DFT results

ScNb2Al4 in I4/mmm by r2SCAN meta-GGA (remark: metallic, and in good metals electrons carry most of the heat) => electronic thermal conductivity from the Wiedemann–Franz law at 300 K 33 W/m-K, ratio of bulk modulus to shear modulus 1.48, compressional wave velocity 7.22 km/s, shear wave velocity 4.31 km/s, Debye velocity 4.77 km/s, Debye temperature θD 544 K, glass limit of κ_lat 1.3 W/m-K
Bi3La5(10-11) surface in P6_3/mcm, hexagonal, top layer half a layer of La, then Bi by r2SCAN+rVV10 => surface energy per unit area 0.96 J/m^2
Ni2K2TeO6 in C2/m, monoclinic, V_O (q = 0) defect, O-rich by r2SCAN+U => formation energy E_f 3.80 eV
Ba3(BO3)P in P63/mmc by r2SCAN meta-GGA => CBM effective mass 1.00 m0
CePdSb2 in P4/nmm by r2SCAN meta-GGA => net magnetic moment μ 0.00 μB/atom
AlBeSiO3N in Pca2_1, orthorhombic by Boltzmann equation in r2SCAN => relative coherence contribution to the lattice thermal conductivity at 300 K (BTE, r2SCAN) 3.00 %, anisotropy factor κ_lat(max)/κ_lat(min) at T = 300 K from the BTE with the r2SCAN meta-GGA 1.88, 300 K lattice thermal conductivity (LTC) in the lowest-κ direction from r2SCAN Boltzmann transport calculations 13.51 W/m-K, average frequency-normalised phonon linewidth at 300 K (Boltzmann transport, r2SCAN) 1.00 %, isotropic average of the lattice thermal conductivity tensor at 300 K (Boltzmann transport, r2SCAN meta-GGA) 19.47 W/m-K, isotropically averaged lattice contribution to the thermal conductivity for a crystallite size of 20 nm at 300 K (DFT, r2SCAN) 5.9 W/m-K
wurtzite beryllium oxide in P6_3mc, hexagonal, B_Be-F_O pair by r2SCAN meta-GGA (remark: B_Be–F_O can rearrange into a lower defect) => E_rel (lowest found at r = 2.72 Å, q = +2, zero at the nearest pair) -0.27 eV, E_rel (lowest found at r = 3.15 Å, q = +2, zero at the nearest pair) -0.36 eV, E_rel (lowest found at r = 3.16 Å, q = +2, zero at the nearest pair) -0.35 eV, E_rel (lowest found at r = 3.83 Å, q = +2, zero at the nearest pair) -0.45 eV
Rh3Ni12Co in P4/mmm, tetragonal by r2SCAN meta-GGA => mean Bader atomic volume of cobalt 10.4 Å3, mean Bader atomic volume of nickel 10.6 Å3, mean Bader atomic volume of rhodium 14.5 Å3
PaTm2Tl2Se6 in C2/m, monoclinic by r2SCAN+rVV10 shifted to the HSE06 gap (remark: 4f levels left out) => calculated onset energy in excess of the band gap Eg 0.06 eV, energy at which direct absorption first reaches 10 per micrometre 4.29 eV, linear absorption coefficient (direct transitions, 589 nm) 0.00 per μm, photovoltaic efficiency limit of a 0.5 μm film from direct optical transitions 12.9 %
Mn2PtI8 in C2/m by r2SCAN+U+rVV10 => energy above the convex hull 66 meV atom⁻¹, crystallographic density Dx 5.30 g/cm³, formation energy per atom including spin-orbit coupling -0.454 eV atom⁻¹
InKCl4 in I4_1/a, tetragonal by HSE06+BSE => ground-state direct-exciton binding energy 1.533 eV, optical gap (lowest bright exciton) 3.493 eV, refractive index at 589 nm including excitonic effects 1.779
molybdenite (molybdenum disulfide) in P6_3/mmc, hexagonal, at 600 K by r2SCAN+rVV10 => median group velocity of heat-carrying phonons along the direction of lowest thermal conductivity 1.7 km/s, median lifetime of heat-carrying phonons along the direction of lowest thermal conductivity 48 ps
PtSr2SbO6 in C2/m, monoclinic, at 300 K by r2SCAN meta-GGA => third-order anharmonic force in classically sampled thermal configurations as a percent of the harmonic force 16, four-phonon percentage of the total scattering rate of heat-carrying phonons 13, coherence contribution to lattice thermal conductivity in percent 5
CsAsCl6 in F-43m, cubic by PET-OMat-S (machine-learned potential) => bulk modulus B0 5 GPa
cesium hexabromoniobate(V) in C2/c, monoclinic by HSE06 hybrid DFT => calculated smallest direct gap 2.40 eV, calculated fundamental gap including spin–orbit effects 2.21 eV, calculated direct gap Eg,dir with spin-orbit coupling included 2.22 eV
ZrLaSb2 in R-3m, rhombohedral by r2SCAN+rVV10 => ε2 at 3 eV excluding the intraband (Drude) term 13, ε2 at 5 eV excluding the intraband (Drude) term 9.3
vanadium digermanide in I4/mcm, tetragonal by r2SCAN meta-GGA => plasma frequency ωp 3.53 eV, RMS Fermi velocity 3.80 ×10⁵ m/s, ρ0 × λ 18.3 ×10⁻¹⁶ Ω m², ħω_p,min 3.39 eV, maximum plasma frequency 3.59 eV, product of bulk resistivity and mean free path (ρ0λ) along the optimal axis 18.2 ×10⁻¹⁶ Ω m²
InSr2NaBr6 in R3, rhombohedral by r2SCAN+rVV10 => CBM effective mass 1.00 m0
CuPdLa2Ge2 in P-6m2, hexagonal by r2SCAN meta-GGA => real relative permittivity (n² − k²) at 633 nm -3.5, Im(ε) at 633 nm 9.2
AgAlTe2 in I-42d by r2SCAN and r2SCAN+rVV10 => high-frequency relative permittivity 7.62, ε0 − ε∞ 1.80, n 2.76, optical birefringence 0.032, below-gap reflectance 0.219, electronic polarizability 19.9 Å³ per formula unit
InFe2Sc8 in Imm2, orthorhombic by r2SCAN meta-GGA => mean net atomic charge of Sc from Bader analysis 1.16 e, mean net atomic charge of Fe from Bader analysis -3.31 e, mean net atomic charge of In from Bader analysis -2.66 e
Pt2FeTi in I4/mmm, tetragonal by r2SCAN meta-GGA => D(EF) with spin-orbit interaction 0.51 per eV per atom, E_coh with spin-orbit coupling 5.65 eV atom⁻¹
Mn2Mo3O8 in P63mc by rev-vdW-DF2 => cell volume per atom 11.4 Å³ per atom; vs lab value: volume = 11.48 Å³/atom (293 K, diffraction)
Ir2BaSi2 in P2_1/c, monoclinic by r2SCAN meta-GGA => shortest Ir–Si distance 2.32 Å, shortest Ba–Ir distance 3.24 Å
Ba3Na4As4 in Immm, orthorhombic by r2SCAN+rVV10 => energy above the convex hull 0.0 meV atom⁻¹, cohesive energy 3.12 eV atom⁻¹, crystallographic density Dx 4.41 g/cm³
Ba8SbP3Br4 in R-3m, rhombohedral by r2SCAN+rVV10 => P 3p orbital occupancy per atom 5.0, band center ε_3p − E_VBM of occupied P states -0.49 eV, Br 4p orbital occupancy per atom 5.8, band center ε_4p − E_VBM of occupied Br states -4.25 eV
Fe5SiB2 in I4/mcm, tetragonal by r2SCAN meta-GGA => net magnetic moment μ 1.41 μB/atom; vs lab value: saturation moment per atom = 1.169 μB (tetragonal Cr5B3-type, powder, 10 K, M(H) magnetisation)
AuNiCs2Br6 in I4/mmm, tetragonal by r2SCAN+U+rVV10 => electron density-of-states effective mass 5.1 m0, effective density of states at the conduction band edge at 300 K 2.9e+20 cm^-3, gap to the next-higher conduction band in the same spin channel 0.50 eV, effective mass of a hole (m*h) 0.47 m0, valence-band density-of-states effective mass 1.7 m0, hole effective density of states (Nv) at 300 K 5.5e+19 cm^-3
Fe2RuOsP4 in Pm, monoclinic by DFT-LDA => average DOS within approximately ±0.2 eV of the Fermi level 0.489 states/eV per atom, degree of spin polarisation around EF -27.07 %, largest on-site spin moment 0.210 μ_B
Cs3TaSe4 in Pnma by r2SCAN+rVV10 => energy above the convex hull 0.0 meV atom⁻¹, cohesive energy 4.09 eV atom⁻¹, crystallographic density Dx 4.79 g/cm³, formation energy per atom including spin-orbit coupling -1.406 eV atom⁻¹
PuInNa2Te4 in P2/m, monoclinic by r2SCAN+rVV10 => formation energy -1.00 eV atom⁻¹
Ca4TiN4 in P-1 by r2SCAN meta-GGA => crystallographic density Dx 3.11 g/cm³, energy relative to competing phases -51 meV atom⁻¹, cohesive energy 4.93 eV atom⁻¹